Calculated properties

rhombohedral TaLi6KO6 (R-3m) by DFT-r2SCAN => incompressibility 103 GPa
hexagonal Mn12Tm2P7 (P-6) by DFT-r2SCAN => net magnetic moment excluding 4f moments 0.00 μB per formula unit
Fe2Ni7 (P-31m), (0001) surface, 18.1 Å film by PET-OMat-S (machine-learned potential) => specific surface energy 1.86 J/m^2
cubic GaP(110)/cubic Rb2S(110) junction by r2SCAN+rVV10 => work of separation 0.73 J/m^2, minimum interfacial distance 2.31 Å, interfacial dipole shift 3.08 eV
Ag2SrO2 (P-3m1) by DFT-PBEsol => volume per atom 15.4 Å³/atom
SnHfReS6 (P3m1) by rev-vdW-DF2 => calculated band gap Eg 0.00 eV
tetragonal ZnBaPF (P4/nmm), CB electrons by HSE06 + SOC => S at carrier concentration 1e+18 cm⁻³ and T = 600 K -466 uV/K, S at carrier concentration 1e+19 cm⁻³ and T = 600 K -272 uV/K, S at carrier concentration 1e+20 cm⁻³ and T = 600 K -98 uV/K
tetragonal InCs2H5 (P4/mmm), +1% strain applied along the [110] axis by mTASK (remark: doubtful: the differences between the cells may be largely numerical noise or rounding) => electron effective mass m* 0.58 m_0
YMgRhIn3 (Pmma) by DFT-r2SCAN => number of 4d electrons per yttrium atom in filled states 2.0, Y 4d-band center vs. EF (occupied states) -2.13 eV, number of 4d electrons per rhodium atom in filled states 8.6, Rh 4d-band center vs. EF (occupied states) -2.33 eV, number of 5s electrons per indium atom in filled states 1.1, In 5s-band center vs. EF (occupied states) -5.93 eV
orthorhombic SrMn3P3O12 (Imma), Sr_i diffusion, ion charge: 2, path: the easiest that leads in all three directions by r2SCAN+U on a learned potential's paths => energy barrier for 3D migration 3.30 eV
amorphous Fe0.67Nb0.2B0.13 alloy by DFT-r2SCAN (remark: a learned potential made the glass) => harmonic specific heat at 100 K 0.221 kJ/(kg K), harmonic specific heat at 150 K 0.301 kJ/(kg K), harmonic specific heat at 200 K 0.345 kJ/(kg K), harmonic specific heat at 250 K 0.372 kJ/(kg K), harmonic specific heat at 300 K 0.389 kJ/(kg K), harmonic specific heat at 400 K 0.408 kJ/(kg K)
TaZn2Ga (P4/mmm) by DFT-r2SCAN => incompressibility 148 GPa
tetragonal NiMnFe (I4mm) by DFT-PBEsol (remark: doubtful) => ρ 8.995 g/cm³, mean nearest-neighbour distance 2.429 Å, cell length a 2.433 Å, cell parameter along the c axis 10.57 Å, average nearest-neighbor distance at the 12-coordinate Mn site 2.446 Å
monoclinic BiSO4F (C2/m) by DFT-r2SCAN => linear pressure coefficient of Eg 60.2 meV/GPa, calculated ∂Eg/∂(ln V) -4.00 eV, bulk modulus 66.3 GPa
monoclinic DyTb2Cs3S6 (C2/m), antisite Tb on the Dy sublattice, at the allowed chemical potentials that minimize its formation energy by r2SCAN+rVV10 with HSE06 band edges => defect formation energy at the valence band maximum (q = +2) 0.30 eV, defect formation energy at the valence band maximum (q = +1) -0.04 eV, defect formation energy at the valence band maximum (q = 0) -0.01 eV
rhombohedral BiKTe2 (R-3m), temperature: 300 K by r2SCAN+rVV10 => κL 1.7 W/mK, phonon thermal conductivity of the isotopically pure crystal 1.7 W/mK, phonon thermal conductivity κph in grains of size 100 nm 1.4 W/mK, phonon thermal diffusivity 1.5 mm²/s, constant-volume volumetric heat capacity ρc_v 1.12 MJ/(m³ K), heat-capacity-weighted anharmonic linewidth-to-frequency ratio in percent 3.0
wolframite indium tantalate by BLYP => isotropic shear modulus 65.6 GPa, effective isotropic Young modulus Y 173 GPa, aggregate Poisson's ratio 0.317, elastic tensor component C11 229 GPa, elastic tensor component C12 123 GPa, elastic tensor component C13 126 GPa
orthorhombic ordered Ba0.5Sr0.5PdAl2 (Amm2) by DFT-r2SCAN => incompressibility 56 GPa
tetragonal Ir9CrNb2 (P4/mmm) by DFT-r2SCAN => μ_0M_s 0.10 T, spin polarization at the Fermi level 37 %
tetragonal ordered PbSnS1.5Se0.5 (P4mm), (110)-oriented surface, 14.7 Å slab by DFT-HSE06 => calculated band gap Eg 0.87 eV
monoclinic AlMo4Ti (C2/m) by DFT-r2SCAN => ε′(633 nm) 8.4, Im(ε) at 633 nm 30
2H-MoSe2 (P63/mmc) by DFT-r2SCAN => incompressibility 35 GPa [experiment: bulk modulus 45.7 GPa (2H, high-pressure X-ray diffraction)]
triclinic SrZrP2O8 (P-1), holes in the valence band by HSE06 + SOC => S at carrier concentration 1e+18 cm⁻³ and T = 900 K 834 uV/K, S at carrier concentration 1e+19 cm⁻³ and T = 900 K 636 uV/K, S at carrier concentration 1e+20 cm⁻³ and T = 900 K 438 uV/K, S at carrier concentration 1e+21 cm⁻³ and T = 900 K 243 uV/K
MgCdHg2Te4 (P4mm) by BEEF-vdW => DOS within ~0.2 eV of EF 0.571 states/eV per atom
orthorhombic HgTl2F4 (Cmmm) by DFT-r2SCAN => volume per atom 23.1 Å³/atom
orthorhombic MnTiHf (Imma) by DFT-r2SCAN => average QTAIM atomic volume of Hf 18.6 Å3, average QTAIM atomic volume of Ti 14.2 Å3, average QTAIM atomic volume of Mn 20.1 Å3
monoclinic AgPd2Sb2 (C2/m) by DFT-r2SCAN => shear modulus 25.3 GPa, modulus of elasticity in tension 70.1 GPa, ν 0.39, ρ 9.19 g/cm³, bulk modulus 100 GPa, universal anisotropic index 0.70
PbZr5C3Ge3 (P3m1) by DFT-r2SCAN => ρ 6.109 g/cm³, mean nearest-neighbour distance 2.362 Å, cell length a 3.509 Å, cell parameter along the c axis 23.37 Å, mean first-shell distance at the Zr site 2.150 Å
cubic NiV3 (Pm-3n), substitutional In on the Ni site, substitution level 1/8 by DFT-HSE06 => DOS within ~0.4 eV of EF 0.811 states/eV per atom
monoclinic Zn3W4 (P2_1/m) by DFT-r2SCAN => ρ 14.58 g/cm³, energy relative to competing phases 18 meV atom⁻¹, cohesion energy 5.17 eV/atom, DOS at the Fermi level 0.32 per eV per atom
calcium magnesium metasilicate diopside, (110)-oriented surface, O (out of SiO2) termination above SiO (out of SiO2) and O, from the bulk band edges by DFT-r2SCAN => surface EA 2.60 eV
β-Al1.5In0.5O3/β-Ga2O3 interface, (001) orientation, at the in-plane lattice constant of β-Al0.75Ga1.25O3 by a dielectric-dependent hybrid + SOC (remark: this method failed a lab check: barrier for holes) => valence band discontinuity ΔEv (positive if higher in β-Al1.5In0.5O3) -0.162 eV